First-principles data

| compound | symmetry | case | measured | theory | remark | result |
|---|---|---|---|---|---|---|
| tetragonal GaMg₄Sn₄ | I4/mmm | - | - | r²SCAN | - | Ga 4s orbital occupancy per atom 1.5; barycentre of the filled part of the Ga 4s band referenced to the Fermi energy -5.88 eV; Ga 4p orbital occupancy per atom 2.6; barycentre of the filled part of the Ga 4p band referenced to the Fermi energy -3.47 eV; Sn 5s orbital occupancy per atom 1.7; barycentre of the filled part of the Sn 5s band referenced to the Fermi energy -6.93 eV |
| trigonal Nb₂O₉Pb₃Sn | P3̄m1 | - | - | r2SCAN+rVV10 | - | formation energy per atom -2.00 eV per atom |
| orthorhombic Ca₃PbSe₄ | Pmmm | - | - | r²SCAN | - | lattice thermal conductivity along the a axis at 300 K from the Boltzmann transport equation with r2SCAN 3.76 W m⁻¹ K⁻¹; phonon thermal conductivity along b at 300 K from r²SCAN Boltzmann transport calculations 4.74 W m⁻¹ K⁻¹; c-axis lattice thermal conductivity at 300 K from the Boltzmann transport equation with r2SCAN 3.22 W m⁻¹ K⁻¹; Λ at κ_cum/κ_L = 0.5 (r2SCAN phonon BTE, 300 K) 28.3 nm; isotopically pure average lattice thermal conductivity at 300 K (r2SCAN, BTE) 3.99 W m⁻¹ K⁻¹; Γ_4ph/Γ_total of heat-carrying phonons at 300 K (r2SCAN, BTE) 12.0 % |
| trigonal AsCoO₆Ru | P3̄1c | - | - | r2SCAN+U shifted to the HSE06 gap | - | ordinary refractive index at 589 nm 3.34; refractive index at 589 nm for light polarized along c 2.76 |
| Y2In on GaN(0001) | - | - | - | r²SCAN | - | γ_int -0.46 J m⁻² |
| tetragonal AlO₆Ta₂ | P4₂/mnm | - | - | r²SCAN | - | 1D u_rms(Al) at 0 K 0.042 Å; 1D u_rms(Ta) at 0 K 0.027 Å; 1D u_rms(O) at 0 K 0.052 Å |
| orthorhombic B₂BeH₆ | Ibam | - | - | r2SCAN+rVV10 | - | electron effective mass along the c axis 0.45 m0; effective mass of electrons along the crystallographic a axis 0.69 m0; m_e*[010] 30 m0 |
| Cs2AgSbCl6 double perovskite | Fm-3m | (100) surface, ending in half a plane of Cs2Cl2 over AgSbCl4 | - | r2SCAN+rVV10 | - | surface relaxation Δz of the outer Cl atoms (relative to the slab center, outward positive) 0.05 Å; surface relaxation Δz of the outer Cs atoms (relative to the slab center, outward positive) -0.36 Å |
| orthorhombic Ni₃S₂ | Cmcm | - | - | SOGGA | - | mean density of states in a window of roughly ±0.2 eV centred on E_F 0.755 states/eV per atom |
| P-4m2 HgCdTe2(100) [zincblende (110)] on P63mc CdSe(10-10) | - | - | - | r2SCAN+rVV10 with HSE06 band edges | - | VBO (HgCdTe₂ relative to CdSe) 0.73 eV; CBO (HgCdTe₂ relative to CdSe) -0.30 eV |
| cubic spinel CdIn₂O₄ | - | at 300 K | - | r²SCAN | - | median mean free path of heat-carrying phonons 170 nm; median speed of heat-carrying phonons 2.5 km s⁻¹; thermal-conductivity-weighted median phonon lifetime 50 ps |
| Pt (001)/ilmenite-type ZnTiO₃ (101̄4) | - | - | - | r2SCAN+rVV10 | this method failed a lab check: a work of adhesion's change between two substrates | W_sep 1.21 J m⁻²; work of adhesion W_ad (at most 2γ_metal) 1.21 J m⁻²; θ_c 121 ° |
| tetragonal Cu₂GeSnTe₄ | I4̄2m | - | - | r²SCAN | - | atomic volume 30.8 Å3/atom |
| hexagonal CdCsP | P6̄m2 | - | - | PBEsol | - | theoretical minimum direct band gap 0.386 eV |
| tetragonal MgNi₂O₄ | I4₁/amd | - | - | r2SCAN+U | - | root-mean-square displacement of magnesium along the c axis at 298 K 0.070 Å; root-mean-square displacement of magnesium perpendicular to the c axis at 298 K 0.073 Å; root-mean-square displacement of nickel along the c axis at 298 K 0.064 Å; root-mean-square displacement of nickel perpendicular to the c axis at 298 K 0.057 Å; root-mean-square displacement of oxygen along the c axis at 298 K 0.077 Å; root-mean-square displacement of oxygen perpendicular to the c axis at 298 K 0.071 Å |
| monoclinic CaLi₂Se₄U | P2/m | - | - | HSE06 | - | theoretical bandgap 2.28 eV |
| PbSb2O6-type O₆Sb₂Sr | - | - | - | r²SCAN | - | energy above the convex hull 0.0 meV per atom; crystal binding energy relative to isolated atoms 4.74 eV per atom; theoretical density 5.42 g/cm³; ΔE_f with SOC -2.072 eV per atom |
| cubic Fe₄HfIn | F4̄3m | - | - | r²SCAN | - | Hf 5d PDOS at E_F (states/eV/Hf atom) 0.93; Fe 3d PDOS at E_F (states/eV/Fe atom) 1.09; In 5s PDOS at E_F (states/eV/In atom) 0.024; In 5p PDOS at E_F (states/eV/In atom) 0.40 |
| monoclinic C₃Mo₄Ta₂ | C2/m | -2.4% biaxial strain in the (001) plane | - | r²SCAN | - | atomic volume 12.6 Å3/atom |
| a-Hf₀.₉Sc₀.₁O₁.₆₇N₀.₁₉/GaN gate stack | - | - | - | r2SCAN with hybrid band edges | a learned potential made the glass; this method failed a lab check: barrier for electrons | conduction-band offset ΔE_c (Hf₀.₉Sc₀.₁O₁.₆₇N₀.₁₉ relative to GaN) 1.553 eV |
| orthorhombic MnMoO₆Te | P2₁2₁2 | - | - | r2SCAN+U+rVV10 shifted to the HSE06 gap | - | n_∞ 2.18; electronic contribution to the dielectric constant 4.76; index of refraction n for 589 nm light 2.27; Δn(λ → ∞) 0.172; Δn at 589 nm 0.200; Abbe value 18 |
| tetragonal Pd₂ScSn₂Ti | P4̄m2 | (111) face | - | LDA | - | specific surface energy 1.66 J m⁻² |
| monoclinic B₂CuF₈ | C2/m | - | - | r2SCAN+rVV10 | - | B/G 1.90; longitudinal wave velocity 3.14 km s⁻¹; transverse wave speed c_T 1.75 km s⁻¹; average sound speed v_avg 1.95 km s⁻¹; Debye temperature θ_D 257 K; glass limit of κ_lat 0.73 W m⁻¹ K⁻¹ |
| rhombohedral AlNaS₂ | R3̄m | - | - | PBEsol | - | CBM effective mass 0.22 m0 |
| monoclinic CdHg₂Te₃ | Cc | - | - | HSE06 | - | theoretical bandgap 0.48 eV |
| Heusler LiNi₂Sn | - | - | - | PBEsol + SOC | - | ħω_ph at 50% of cumulative ρ(77 K) 7.1 meV |
| rhombohedral Sb₂Se₃ | - | (011̄11) face, Se (out of SbSe) termination above Sb (out of SbSe) and Se, from the bulk band edges | Sb2Se3 (orthorhombic, Pbnm setting, Pnma): surface ionisation energy 5.13 eV ((100) face, XPS valence band edge and secondary electron cut-off) | HSE06 | - | surface ionisation energy 4.74 eV |
| tetragonal AlCu₂GaSe₄ | I4̄ | electrons as charge carriers | - | r2SCAN + SOC | - | (PF/τ)_max (300 K, abs(S) ≥ 100 μV/K) 1.4 ×10¹⁰ W/(m K² s); (PF/τ)_max (600 K, abs(S) ≥ 100 μV/K) 3.8 ×10¹⁰ W/(m K² s); (PF/τ)_max (900 K, abs(S) ≥ 100 μV/K) 10 ×10¹⁰ W/(m K² s) |
| RbPb2IO6 | P21/c | - | - | r²SCAN | - | I 5p orbital occupancy per atom 1.4; mean energy of the filled iodine 5p states measured from the valence band edge -6.07 eV; O 2p orbital occupancy per atom 5.0; mean energy of the filled oxygen 2p states measured from the valence band edge -2.51 eV |
| tetragonal B₄CaRu₄ | P4₂/n | - | - | r²SCAN | - | Ca-site V_zz 3.69 ×10²¹ V/m²; η_Q(Ca) 0.00; magnitude of e²qQ/h at the Ca site 3.64 MHz; highest pure quadrupole resonance frequency of calcium 0.780 MHz; Ru-site V_zz 11.6 ×10²¹ V/m²; η_Q(Ru) 0.17 |
| trigonal F₆GeIn₂ | P3̄m1 | - | - | r²SCAN | - | Ge 4p orbital occupancy per atom 0.7; mean energy of the filled germanium 4p states measured from the valence band edge -5.93 eV; F 2p orbital occupancy per atom 5.6; mean energy of the filled fluorine 2p states measured from the valence band edge -3.92 eV |
| ScIn3F6 | Fmmm | - | - | r²SCAN | - | effective mass of electrons along the crystallographic a axis 0.18 m0; electron effective mass along the c axis 1.1 m0; m_e*[010] 2.5 m0 |